Calculated properties

## cubic LiEu2(CN2)I3 [Fd-3m, #227]
r2SCAN results
S_vib(50 K): 63.9 J/(mol K)
S_vib(100 K): 144.9 J/(mol K)
S_vib(200 K): 255.6 J/(mol K)
S_vib(298 K): 329.4 J/(mol K)
S_vib(600 K): 469.8 J/(mol K)
S_vib(1000 K): 578.7 J/(mol K)

## magnesite (MgCO3) [R-3c]
r2SCAN, harmonic, at constant volume results
constant-volume heat capacity at 298 K (r2SCAN, harmonic approximation): 74.0 J/(mol K)
observed: heat capacity 75.5 J/(mol K) (298.15 K, evaluated table of thermochemical data)

## amorphous Si40.8O14.2N45
r2SCAN+rVV10 results
remark: a learned potential made the glass
vibrational entropy at 300 K: 1.25 k_B per atom
vibrational zero-point energy: 111 meV/atom

## Hf2Mn7 [C2]
r2SCAN results
E above hull: 66 meV/atom
atomization energy per atom: 3.99 eV per atom
density of states at the Fermi level: 0.79 per eV per atom
γ_band: 16.74 mJ/(mol K²)
crystallographic density D_x: 8.80 g/cm3
formation energy E_f calculated with spin–orbit coupling (SOC): -0.065 eV per atom

## CuInCr4S8 [F-43m]
r2SCAN results
C_V at 50 K: 53 J/(mol K)
C_V at 100 K: 151 J/(mol K)
C_V at 200 K: 267 J/(mol K)
C_V at 298 K: 308 J/(mol K)
C_V at 600 K: 337 J/(mol K)
C_V at 1000 K: 344 J/(mol K)

## orthorhombic SrCa6Mg5 [Cmmm, #65]
r2SCAN results
E above hull: 56 meV/atom
atomization energy per atom: 1.93 eV per atom
density of states at the Fermi level: 0.81 per eV per atom
γ_band: 22.8 mJ/(mol K²)
crystallographic density D_x: 1.84 g/cm3

## rhombohedral Ca2Mg7 [R-3m, #166]
r2SCAN results
E above hull: 28 meV/atom
atomization energy per atom: 1.85 eV per atom
density of states at the Fermi level: 0.52 per eV per atom
γ_band: 10.98 mJ/(mol K²)
crystallographic density D_x: 1.70 g/cm3

## orthorhombic Sr2IrPtGa4 [Amm2, #38]
r2SCAN results
E above hull: 24 meV/atom
atomization energy per atom: 4.19 eV per atom
density of states at the Fermi level: 0.43 per eV per atom
γ_band: 8.16 mJ/(mol K²)
crystallographic density D_x: 8.09 g/cm3
formation energy E_f calculated with spin–orbit coupling (SOC): -0.708 eV per atom

## Cu3FeS4 [P-43m]
r2SCAN results
C_V at 50 K: 46.4 J/(mol K)
C_V at 100 K: 104.0 J/(mol K)
C_V at 200 K: 162.4 J/(mol K)
C_V at 298 K: 180.8 J/(mol K)
C_V at 600 K: 194.4 J/(mol K)
C_V at 1000 K: 197.6 J/(mol K)

## tetragonal FeRu3Al4 [P4/mmm, #123]
PBEsol+DMFT results
Sommerfeld parameter γ: 42.568 mJ/(mol K²)

## tetragonal WSi [P4/nmm, #129]
PBEsol results
S at 298.15 K: 49.36 J/(mol K)

## orthorhombic Sr5Nb5O16 [Pmn21, #31]
r2SCAN results
E above hull: 58 meV/atom
atomization energy per atom: 6.42 eV per atom
density of states at the Fermi level: 0.16 per eV per atom
γ_band: 9.6 mJ/(mol K²)
crystallographic density D_x: 5.16 g/cm3

## tetragonal TaMoCo5Ni [P4/mmm, #123]
PBEsol+DMFT results
Sommerfeld parameter γ: 32.688 mJ/(mol K²)

## orthorhombic CoInPaS3 [Cmcm, #63]
r2SCAN results
E above hull: 77 meV/atom
atomization energy per atom: 4.85 eV per atom
density of states at the Fermi level: 0.22 per eV per atom
γ_band: 3.06 mJ/(mol K²)
crystallographic density D_x: 6.03 g/cm3
formation energy E_f calculated with spin–orbit coupling (SOC): -1.121 eV per atom

## orthorhombic Sr2VS4 [Pnn2, #34]
r2SCAN+rVV10 results
S_vib(50 K): 30.1 J/(mol K)
S_vib(100 K): 84.0 J/(mol K)
S_vib(200 K): 170.8 J/(mol K)
S_vib(298 K): 231.7 J/(mol K)
S_vib(600 K): 347.2 J/(mol K)
S_vib(1000 K): 435.4 J/(mol K)

## monoclinic K2CaCu3F12 [C2/m, #12]
r2SCAN results
E above hull: 18 meV/atom
atomization energy per atom: 3.92 eV per atom
density of states at the Fermi level: 0.22 per eV per atom
γ_band: 9.2 mJ/(mol K²)
crystallographic density D_x: 3.46 g/cm3

## Fe5Si [P-62m]
PBEsol+DMFT results
Sommerfeld parameter γ: 56.364 mJ/(mol K²)

## amorphous Hf27.7Si7.3Zr3.5O30.8N30.8
r2SCAN+rVV10 results
remark: a learned potential made the glass
vibrational entropy at 300 K: 2.29 k_B per atom
vibrational zero-point energy: 75.3 meV/atom

## orthorhombic ScCoZn2 [Cmcm, #63]
r2SCAN results
E above hull: 98 meV/atom
atomization energy per atom: 3.14 eV per atom
density of states at the Fermi level: 0.46 per eV per atom
γ_band: 4.36 mJ/(mol K²)
crystallographic density D_x: 6.39 g/cm3

## TaMnNi4 [F-43m]
r2SCAN results
E above hull: 61 meV/atom
atomization energy per atom: 5.23 eV per atom
density of states at the Fermi level: 0.57 per eV per atom
γ_band: 8.10 mJ/(mol K²)
crystallographic density D_x: 10.77 g/cm3
formation energy E_f calculated with spin–orbit coupling (SOC): -0.264 eV per atom

## Co2AuTa4Se12 [C2/m]
r2SCAN+rVV10 results
E above hull: 7 meV/atom
atomization energy per atom: 4.90 eV per atom
density of states at the Fermi level: 0.22 per eV per atom
γ_band: 10.1 mJ/(mol K²)
crystallographic density D_x: 8.08 g/cm3
formation energy E_f calculated with spin–orbit coupling (SOC): -0.711 eV per atom

## Y2CoNiGe4 [Amm2]
r2SCAN results
E above hull: 1 meV/atom
atomization energy per atom: 4.82 eV per atom
density of states at the Fermi level: 0.44 per eV per atom
γ_band: 8.32 mJ/(mol K²)
crystallographic density D_x: 6.93 g/cm3

## La8Ti [I4/mmm]
r2SCAN results
E above hull: 92 meV/atom
atomization energy per atom: 3.92 eV per atom
density of states at the Fermi level: 1.26 per eV per atom
γ_band: 26.82 mJ/(mol K²)
crystallographic density D_x: 6.16 g/cm3

## monoclinic SrNiSn [C2/m, #12]
r2SCAN results
E above hull: 50 meV/atom
atomization energy per atom: 3.72 eV per atom
density of states at the Fermi level: 0.61 per eV per atom
γ_band: 4.29 mJ/(mol K²)
crystallographic density D_x: 5.84 g/cm3
formation energy E_f calculated with spin–orbit coupling (SOC): -0.481 eV per atom

## Fe5Co3 [Immm]
r2SCAN results
E above hull: 1 meV/atom
atomization energy per atom: 4.87 eV per atom
density of states at the Fermi level: 0.32 per eV per atom
γ_band: 6.00 mJ/(mol K²)
crystallographic density D_x: 8.25 g/cm3

## monoclinic SbAs2 [C2/m, #12]
r2SCAN+rVV10 results
E above hull: 43 meV/atom
atomization energy per atom: 2.94 eV per atom
density of states at the Fermi level: 0.07 per eV per atom
γ_band: 0.48 mJ/(mol K²)
crystallographic density D_x: 6.03 g/cm3
formation energy E_f calculated with spin–orbit coupling (SOC): 0.036 eV per atom

## orpiment (As2S3) [P21/c]
r2SCAN+rVV10 results
S_vib(50 K): 20.5 J/(mol K)
S_vib(100 K): 54.5 J/(mol K)
S_vib(200 K): 113.5 J/(mol K)
S_vib(298 K): 156.0 J/(mol K)
S_vib(600 K): 238.5 J/(mol K)
S_vib(1000 K): 301.0 J/(mol K)
observed: standard entropy 163.6 J/(mol K) (orpiment, 298 K)

## hexagonal TaVB4 [P6/mmm, #191]
r2SCAN results
lowest Γ-point phonon frequency excluding acoustic modes (imaginary reported as negative): 170.9 cm^-1
average linear thermal expansion coefficient at room temperature: 5.875 10⁻⁶/K
linear thermal expansion coefficient perpendicular to the c axis at room temperature: 2.862 10⁻⁶/K
α_c at room temperature: 11.90 10⁻⁶/K
Grüneisen parameter at room temperature: 1.694
C_P(T = 300 K): 96.72 J/(mol K)

## tetragonal DyTi2Ga4 [I4/mmm, #139]
PBEsol+DMFT results
Sommerfeld parameter γ: 16.632 mJ/(mol K²)

## orthorhombic Sc2Cu2Ga [Immm, #71]
r2SCAN results
E above hull: 42 meV/atom
atomization energy per atom: 4.14 eV per atom
density of states at the Fermi level: 0.69 per eV per atom
γ_band: 8.15 mJ/(mol K²)
crystallographic density D_x: 5.66 g/cm3

## orthorhombic YAuIn2 [Cmcm, #63]
r2SCAN results
E above hull: 47 meV/atom
atomization energy per atom: 3.72 eV per atom
density of states at the Fermi level: 0.40 per eV per atom
γ_band: 3.80 mJ/(mol K²)
crystallographic density D_x: 9.35 g/cm3
formation energy E_f calculated with spin–orbit coupling (SOC): -0.650 eV per atom

## MoNi3 [Pmmn]
r2SCAN results
S_vib(50 K): 4.8 J/(mol K)
S_vib(100 K): 26.8 J/(mol K)
S_vib(200 K): 74.8 J/(mol K)
S_vib(298 K): 110.0 J/(mol K)
S_vib(600 K): 176.4 J/(mol K)
S_vib(1000 K): 226.8 J/(mol K)